First-principles data

At the r2SCAN+U level, AgNiAuF6 (space group P-31c) shows an average volume per atom of 14.2 Å³ per atom.
At the r2SCAN+U level, tetragonal Ba2NdCu3O6 (space group P4/mmm) shows an average Ba Bader charge of 1.54 e, an average Nd Bader charge of 2.19 e, an average Cu Bader charge of 0.85 e and an average O Bader charge of -1.31 e.
At the r2SCAN+rVV10 level, NdS(100)/Sr$_2$TiO$_4$(001), lattice match 2 (remark: this method failed a lab check: work of separation) shows a work of separation W$_{sep}$ of 0.636 J m-2.
At the r2SCAN meta-GGA level, CuAlTeSe (space group I2$_1$2$_1$2$_1$) shows a normalized first moment of the occupied Te 5p projected density of states about the VBM of -3.15 eV, a number of 4p electrons per selenium atom in filled states of 4.7 and a normalized first moment of the occupied Se 4p projected density of states about the VBM of -3.87 eV.
At the r2SCAN meta-GGA level, YCoGa$_6$ (space group P4/mmm) shows a number of 4d electrons per yttrium atom in filled states of 2.0, an E$_F$-referenced center of mass of the occupied Y 4d partial DOS of -2.67 eV, a number of 3d electrons per cobalt atom in filled states of 8.1, an E$_F$-referenced center of mass of the occupied Co 3d partial DOS of -1.47 eV, a number of 4s electrons per gallium atom in filled states of 1.0 and an E$_F$-referenced center of mass of the occupied Ga 4s partial DOS of -6.96 eV.
At the r2SCAN meta-GGA level, LiSc2RuO6 (space group C2/m) (remark: doubtful: it includes the strain energy of another functional's geometry) shows a formation energy of -2.59 eV per atom.
At the r2SCAN meta-GGA level, 2H-YCuO2 (space group P63/mmc) shows a Raman shift Δν̃ of the most intense peak of 110 cm^-1, a Raman peak area percent (strongest line) of 40, a scattering efficiency of the strongest Raman line of 75 ×10⁻⁹ per cm per sr, a total Raman efficiency S$_{tot}$ of 190 ×10⁻⁹ per cm per sr and an average electronic dielectric constant of 4.64.
According to DFT (PBEsol), Al$_3$BN$_2$P$_2$ (space group P3m1) has an average volume per atom of 13.1 Å³ per atom.
According to r2SCAN meta-GGA, Zn4V2O9 (space group P-3c1) has a bulk elastic modulus of 173 GPa.
According to r2SCAN meta-GGA, Ga$_6$GeAs$_4$Te$_5$ (space group Imm2) has an average volume per atom of 27.2 Å³ per atom.
According to r2SCAN meta-GGA, TaCoRh$_2$ (space group P4/mmm) has a Ta-projected spin moment magnitude from a calculation with spin-orbit coupling of 0.20 μ_B, a Co-projected spin moment magnitude from a calculation with spin-orbit coupling of 1.70 μ_B, a Rh-projected spin moment magnitude from a calculation with spin-orbit coupling of 0.18 μ_B and a total spin magnetic moment with spin-orbit coupling of 1.60 μB per formula unit.
According to r2SCAN meta-GGA, Nd$_2$O$_2$Te (space group I4/mmm) (at a temperature of 600 K) has a median group velocity of heat-carrying phonons along the direction of highest thermal conductivity of 1.9 km/s and a median phonon scattering time for heat-carrying modes in the direction of best heat conduction of 2.6 ps.
At the r2SCAN meta-GGA level, CuCd$_2$GaTe$_4$ (space group I$\bar{4}$) (temperature: 300) shows a c-axis phonon thermal conductivity κ$_{ph}$ at T = 300 K (Boltzmann transport equation, r²SCAN meta-GGA) of 4.36 W/(m·K).
At the HSE06 with spin–orbit coupling level, electron carriers in Ca$_4$Sb$_2$Te (space group I$\bar{4}$2d) shows a maximum power factor divided by relaxation time at 300 K of 25 ×10¹⁰ W/(m K² s), a maximum power factor divided by relaxation time at 600 K of 44 ×10¹⁰ W/(m K² s) and a maximum power factor divided by relaxation time at 900 K of 55 ×10¹⁰ W/(m K² s).
According to r2SCAN+U+rVV10, MgV$_5$O$_{10}$ (space group P1) has a density of 4.21 g cm⁻³ and a decomposition energy ΔE$_d$ (compound minus competing phases) of 74 meV per atom.
At the r2SCAN+rVV10 level, AsTeCl (space group P3m1) (at a temperature of 300 K) shows a median phonon MFP for thermal transport of 16 nm, a median velocity of the phonons responsible for heat conduction of 2.0 km/s and a median phonon lifetime (heat-carrying modes) of 7.9 ps.
At the r2SCAN+U+rVV10 level, Fr$_2$VI$_6$ (space group R$\bar{3}$m) shows a Fermi-level density of states g(E$_F$) in the presence of SOC of 0.90 per eV per atom.
According to HSE06 hybrid DFT, InAsS3 (space group Immm) has a formation energy of -0.07 eV per atom.
At the r2SCAN meta-GGA level, Ta$_2$O$_5$ (space group Pmmn) (-0.8% isotropic strain within the (100) plane) shows an average volume per atom of 13.7 Å³ per atom. In experiments on unstrained Ta2O5 (Pmmm), the volume is 12.73 Å³/atom (diffraction).
At the HSE06 hybrid DFT level, the (010) surface of NaCdVO$_4$ (space group Cmcm) (2 O termination above Na, from the bulk band edges) shows a surface EA of 3.48 eV.
According to HSE06 with spin–orbit coupling, hole transport in ThNF (space group R$\bar{3}$m) has a Seebeck coefficient α for a doping density of 1e+18/cm³ at 900 K of 731 μV K⁻¹, a Seebeck coefficient α for a doping density of 1e+19/cm³ at 900 K of 532 μV K⁻¹, a Seebeck coefficient α for a doping density of 1e+20/cm³ at 900 K of 334 μV K⁻¹ and a Seebeck coefficient α for a doping density of 1e+21/cm³ at 900 K of 138 μV K⁻¹.
According to r2SCAN+rVV10, Im-3m V(100) on Fm-3m CaO(100) has a minimum interfacial distance of 2.07 Å and a dipole potential step across the interface of 2.89 eV.
According to r2SCANh, Ba$_3$Ti$_2$O$_7$ (space group Imm2) has a calculated energy band gap of 3.32 eV.
At the r2SCAN+rVV10 with HSE06 band edges level, an InSe(0001) [P6$_3$/mmc]/trigonal La$_2$O$_3$(0001) stack, lattice match 3 shows a barrier height for holes going from the film to the substrate of 0.752 eV and a barrier height for electrons going from the substrate to the film of -3.40 eV.
According to r2SCAN+rVV10, a small electron polaron in Cs$_3$AsS$_4$ (space group Pnma) has a self-trapping energy of 0.60 eV, a level depth from the CBM (E$_{CBM}$ − E) of 1.52 eV, a lattice distortion energy of 0.92 eV and a hopping energy barrier E$_{hop}$ of 0.35 eV.
According to HSE06 hybrid DFT, the (110) surface of VRuAs (space group F$\bar{4}$3m) (VRuAs termination above VRuAs, from the bulk band edges) has a surface EA of 3.37 eV.
According to r2SCAN meta-GGA, Na$_2$YRu$_4$P$_4$ (space group I4/mmm) has a magnetization M of 0.00 Bohr magnetons per atom.
According to r2SCAN meta-GGA, Cu$_5$Sn$_2$ (space group P4/mmm) (lattice parameters set to Pt$_5$Sn$_2$ values) has an average DOS within approximately ±0.2 eV of the Fermi level of 0.333 states/eV per atom.
According to r2SCAN+rVV10, FrCuS (space group Cmcm) has an effective electron mass in the c direction of 0.18 m_e, a m$_e$* along a of 0.76 m_e and an electron effective mass along b of 1.2 m_e.
At the v2-sregTM level, ZrTiSe$_2$Te$_2$ (space group P$\bar{3}$m1) shows an average DOS within approximately ±0.2 eV of the Fermi level of 0.476 states/eV per atom.
According to HSE06 hybrid DFT, Nb$_2$Pb (space group I4/mmm) (remark: without LO-TO splitting) has a highest phonon wavenumber at q = 0 (without LO–TO splitting) of 210 cm^-1.
According to r2SCAN+U, NaNiF3 (space group Cmcm) has an E$_{hull}$ of 14 meV per atom and a density of 4.18 g cm⁻³.